Computed values

Within r2SCAN meta-GGA, RaYCuSe₃ in Cmcm is found to have a ΔE for loss of solid elemental Se of 1.28 eV per Se atom and a first-stage gravimetric selenium release capacity of 6.4 %.
Within rev-vdW-DF2, a two-dimensional structure of CuSnO₂ in P4mm (2 ML) (remark: doubtful) is found to have an energy of cleavage of 0.32 J m⁻².
W₂Co₃Be in Cmcm (NM calculation) was studied in r2SCAN meta-GGA, where its crystallographic density Dx equals 13.53 g/cm^3, its atomisation energy per atom equals 5.62 eV per atom and its density of states at the Fermi level equals 1.053 per eV per atom.
Within r2SCAN meta-GGA, Na5LiO3 in P-3m1 is found to have a net magnetic moment μ of 0.00 Bohr magnetons per atom.
Within DFT (PBE), TiAlN₂ in P4̄m2 is found to have a ΔHf of -1.20 eV per atom.
zinc-blende carborundum (+2% [110] uniaxial strain) was studied in PBE+D3(BJ) (remark: doubtful: the result may have an error that comes from the set-up or the analysis), where its electron band mass equals 0.29 m₀. In experiments on unstrained SiC (zincblende, F-43m), the electron mass is 0.31 m_e.
Within WC, magnesium sulphide (MgS) in P6₃mc is found to have a volume per atom of 23.1 Å³ per atom. Experimentally, MgS (Fm-3m) has a volume of 17.61 Å³/atom (diffraction).
Ni₇AlSb₂ in C2/m was studied in r2SCAN meta-GGA, where its crystallographic density Dx equals 9.04 g/cm^3, its E_hull (compound itself excluded from the hull) equals 118 meV/atom, its atomisation energy per atom equals 4.28 eV per atom and its density of states at the Fermi level equals 0.61 per eV per atom.
Within phonons at Γ and the response to a field (r²SCAN+rVV10), Cs3Ag3Sb2 in R-3m (temperature: 600, carriers: holes, doping: 19) is found to have an εs (AMSET input) of 11.1 and an effective polar-mode energy Epo of 8 meV.
Within r²SCAN+rVV10, SrUO4 in R-3m is found to have a ΔHf of -3.50 eV per atom. In experiments on SrUO4 (R-3m), the formation enthalpy is -1989.6 kJ/mol (α, 298.15 K, critically selected value from earlier measurements).
Within r²SCAN+U, YMn₂O₄ in P2/m is found to have a crystallographic density Dx of 4.87 g/cm^3 and an E_hull (compound itself excluded from the hull) of 29 meV/atom.
vanadium aluminium carbide MAX phase (at a pressure of 6 GPa) was studied in PET-MAD-S 1.6 (machine-learned potential), where its volume per atom equals 11.4 Å³ per atom.
Within DFT (PBE), a B2 lanthanum monotelluride(211) slab is found to have a surface energy of 0.58 J m⁻².
Within r²SCAN+D4, PBrCl₄ in P4̄3m is found to have a crystallographic density Dx of 2.16 g/cm^3 and an E_hull (compound itself excluded from the hull) of 23 meV/atom.
Within r2SCAN meta-GGA, BaCuO2 in Cmcm is found to have a volume per atom of 16.5 Å³ per atom.
LiPd₄InGe in P4/mmm was studied in r2SCAN meta-GGA, where its net magnetic moment μ equals 0.00 Bohr magnetons per atom.
MoS2 with 10% WS2, doped with 10^19.3 cm⁻³ Ta, grown at 1100 °C with anion share 0.75 and 10^−2 bar of hydrogen, annealed at 500 °C was studied in r²SCAN (remark: hydrogen from H2 or its compound with the anion, whichever gives it the lower chemical potential; in holes, at the solubility limit), where its doping limit in cm⁻³ (log10) equals 20.86.
Within r²SCAN+rVV10, La₂Os₂I in P6₃/mmc is found to have a largest atom-resolved magnetic moment of 0.02 μB, a net magnetization of 0.01 T and an abs(P(EF)) of 2 %.
Mg₂Ti₂C in P3̄m1 (NM calculation) was studied in r2SCAN meta-GGA, where its crystallographic density Dx equals 3.11 g/cm^3, its atomisation energy per atom equals 4.53 eV per atom and its density of states at the Fermi level equals 0.46 per eV per atom.
PtSi₂As₂ in C2 was studied in r²SCAN+rVV10, where its ΔHf equals -0.37 eV per atom.
Within RPBE, Ra(N3)2 in C2/c (compare: mixture) is found to have a volume calculated with the RPBE functional of 21.26 Å³ per atom and a RPBE formation energy of -0.003 eV per atom.
Within DFT (PBEsol), MgZn₂SSe₂ in I4̄m2 (remark: without LO-TO splitting) is found to have a highest optical phonon frequency at Γ of 339 cm-1.
La₂CoGe₃ in P6/mmm was studied in DFT (PBE), where its ΔHf equals -0.71 eV per atom.
Within r2SCAN meta-GGA, Au in Fm-3m is found to have a DOS within ~0.2 eV of EF of 0.270 states/eV per atom, a Fermi velocity averaged over the Fermi surface of 14.26 10⁵ m/s, a Voigt–Reuss–Hill shear modulus of 18.38 GPa, a Young's modulus E in the Hill approximation of 53.02 GPa, an elastic stiffness coefficient c11 of 168.8 GPa and an elastic stiffness coefficient c12 of 147.1 GPa. Experiment gives it a shear modulus of 28 GPa (hard), a Young's modulus of 78 GPa (isotropic), a C11 of 186 GPa (fcc, single crystal, 298 K) and a C12 of 163.1 GPa (fcc, 298 K).
Within PBE+D3(BJ), HAlO2 in Pmn21 (-1.5% biaxial strain in the (001) plane) is found to have an electron band mass of 0.39 m₀.
chalcopyrite silver aluminium telluride was studied in DD-RSH-CAM, where its calculated DD-RSH-CAM band gap equals 2.55 eV. Measurements on it find a band gap of 2.27 eV (300 K, room-temperature measurement quoted from Tell et al.).
SnClF in Pnma was studied in HSE06+D3, where its ΔHf equals -1.74 eV per atom.
CsNaMn₄P₄ in P4/mmm was studied in r2SCAN meta-GGA, where its crystallographic density Dx equals 4.05 g/cm^3, its E_hull (compound itself excluded from the hull) equals -3 meV/atom, its atomisation energy per atom equals 3.49 eV per atom and its density of states at the Fermi level equals 0.20 per eV per atom.
LiMg₂AlO₄ in Cmmm was studied in r2SCAN meta-GGA, where its volume per atom equals 8.7 Å³ per atom.
SrHg₂Tl in Fm3̄m was studied in r2SCAN meta-GGA, where its calculated band gap equals 0.00 eV.
A two-dimensional structure of antimony(III) selenide (Sb₂Se₃) in Pnma (2 ML) was studied in PBE+D3(BJ), where its energy of cleavage equals 0.56 J m⁻².
Within DFT (PBE), TaPt₂ in Cmcm is found to have a crystallographic density Dx of 19.25 g/cm^3, an E_hull (compound itself excluded from the hull) of -61 meV/atom, an atomisation energy per atom of 7.16 eV per atom and a density of states at the Fermi level of 0.39 per eV per atom.